Calculated properties

Formula  Space group  System  Functional  Volume [Å³ per atom]  experiment
MgZn₃Se₄  #8  -  DFT-r2SCAN  23.6  -
TiNi₅  #65  -  MEAM (force field)  11.6  -
RaAu₂F₆  #71  -  DFT-r2SCAN  18.2  -
trirutile-type NiTa₂O₆  -  -  DFT-PBEsol  11.2  volume 11.33 Å³/atom (diffraction)
YLuO3  Pnma  -  DFT-r2SCAN  13.5  -
Ac₃O₄I  #123  -  DFT-r2SCAN  23.2  -
TaNbPdAu  #99  -  DFT-r2SCAN  17.0  -
NaSnBr₃  #1  -  rev-vdW-DF2  31.7  -
Cd₅ZnO₆  #12  -  SevenNet-0 (machine-learned potential)  13.1  -
MgGeO₃ ilmenite  -  +1.5% biaxial strain in the (10-10) plane  OFR2  9.9  unstrained MgGeO3 (R-3): volume 9.67 Å³/atom (diffraction)
LiH₃NI  #4  -  MACE-MPA-0+D3(BJ) (machine-learned potential)  15.9  -
B₂Al₄Sb₅As  #156  -  DFT-HSE06  24.4  -
KSrHfNbO6  F-43m  -  DFT-PBEsol  13.3  -
LuIr₂  #227  -  B3LYP  18.0  volume 17.18 Å³/atom (diffraction)
Rb₃CrH₆  #225  -  DFT-r2SCAN  17.2  -
YIn₃O₆  #157  -  DFT-r2SCAN  13.6  -
Fe₂IrGa  #216  -  DFT-r2SCAN  13.0  -
Pt2Ga2Te5  P-3m1  -  r²SCAN+rVV10  26.5  -
ZrTi₃Si₄  #6  -  DFT-r2SCAN  15.5  -
Hf₂Ru₆B  #225  -  DFT-r2SCAN  14.2  -
SnGeSi₄  #156  at 1 GPa  DFT-r2SCAN  22.5  -
γ-CuBr  #216  -  optB86b-vdW  22.7  volume 23.09 Å³/atom (diffraction)
Mg₂SiGeO₆  #12  -  DFT (LDA)  8.5  -
YCo₂Ge₂  #129  -  DFT-r2SCAN  15.8  -
KVBr₃  #194  -  r²SCAN+U+rVV10  28.9  -
Cu2V2O7  Fdd2  -  r²SCAN+U  12.8  volume 12.71 Å³/atom (diffraction)
ZrTiCo₂  #225  -0.8% biaxial strain in the (111) plane  N12  14.1  -
Ca₂GeO₄  #62  -  DFT-r2SCAN  14.4  volume 14.46 Å³/atom (295 K, diffraction)
C11H8N4O7  P-1  -  r²SCAN+rVV10  9.9  -
TiAg₄Al  #65  -  PET-MAD-S 1.6 (machine-learned potential)  16.6  -
Sr₂HgAsP  #36  -  r²SCAN+rVV10  27.5  -
TaWMo₆  #123  -  DFT-r2SCAN  15.9  -